| Formula | Space group | Case | Method | Cell volume per atom [Å^3/atom] | experiment |
|---|---|---|---|---|---|
| AlGa₂Ge | P4/mmm, #123 | - | r2SCAN meta-GGA | 17.6 | - |
| C₂₀H₄₀Ag₂N₂O₆S₈ | P1̄, #2 | - | r2SCAN+rVV10 | 9.5 | - |
| Pd₂RuY₈ | C2/m, #12 | - | r2SCAN meta-GGA | 26.1 | - |
| As₄HgIn₄Te | R3m, #160 | - | MACE-MPA-0+D3(BJ) (machine-learned potential) | 30.0 | - |
| Al₃Ga₂InSb₆ | P3m1, #156 | under 4 GPa pressure | BEEF-vdW | 29.3 | - |
| CaCuGe₂Zn | I4̄m2, #119 | - | BEEF-vdW | 19.0 | - |
| Mg₄Pt₂Y | P4₂/mnm, #136 | - | r2SCAN meta-GGA | 20.1 | - |
| Ag₂Ni | I4/mmm, #139 | - | HSE06 hybrid DFT | 15.2 | - |
| AcGe₃ | P6₃/mmc, #194 | - | r2SCAN meta-GGA | 23.6 | - |
| L12 Pd3Sn | Pm-3m | - | HSE06 hybrid DFT | 16.0 | volume 15.61 Å³/atom (diffraction) |
| FeV2S4 | C2/m | - | r2SCAN meta-GGA | 16.6 | - |
| WO3 | P6 | - | r2SCAN+U | 14.2 | WO3 (P21/c): volume 13.24 Å³/atom (diffraction) |
| Ni₈Pt₂Sn | C2/m, #12 | - | r2SCAN meta-GGA | 12.2 | - |
| AgAuY | I4mm, #107 | - | DFT (PBEsol) | 20.3 | - |
| O₄₈Ru₁₁Tc | P1, #1 | - | r2SCAN+rVV10 | 14.4 | - |
| K₃Na₂RbSb₂ | P3m1, #156 | - | MACE-MPA-0 (machine-learned potential) | 39.4 | - |
| Cd₆S₃Se₂Te | P3m1, #156 | - | r2SCAN+rVV10 | 27.6 | - |
| Cr3Ge | Pm-3n | -1% biaxial strain in the (001) plane | MS2 | 11.4 | - |
| CsPuSe₃Zn | Cmcm, #63 | - | r2SCAN+rVV10 | 30.8 | - |
| AsRhSe | R3, #146 | - | r2SCAN+rVV10 | 17.6 | - |
| Rh₄SbZn₃ | I4/mmm, #139 | - | r2SCAN meta-GGA | 14.1 | - |
| Co₂RuZr₃ | P4/mmm, #123 | - | r2SCAN meta-GGA | 16.8 | - |
| As₄SiSnZn₂ | I4̄2m, #121 | biaxial ε_∥ = -0.8%, (001) plane | HSE06 hybrid DFT | 23.2 | - |
| ordered Mg₀.₅Zn₀.₅Se | P4̄m2, #115 | biaxial ε_∥ = +2.25%, (001) plane | DFT (PBEsol) | 24.5 | - |
| AlIr₂Pt₃ | Cmmm, #65 | - | HISS | 14.3 | - |
| O₃₂PbTi₇Zn₁₆ | C2, #5 | - | r2SCANh | 10.9 | - |
| Zr3AlC | Pm-3m | - | PET-OMat-S (machine-learned potential) | 18.5 | - |
| beta-NaS | - | biaxial ε_∥ = +2%, (0001) plane | DFT (PBEsol) | 22.2 | unstrained NaS (R-3m): volume 26.23 Å³/atom (diffraction) |
| Ru₀.₂₅Ir₀.₇₅O₂ | P4₂/mnm, #136 | random solid solution | r2SCAN meta-GGA | 10.6 | - |
| Ba₃O₆Ti₂ | I4/mmm, #139 | - | r2SCAN+U | 15.8 | - |
| AlGe₂MgY | P3m1, #156 | - | PET-OMat-S (machine-learned potential) | 22.1 | - |
| Ag₅Ba₁₂Pt₂ | C2/m, #12 | - | r2SCAN meta-GGA | 45.4 | - |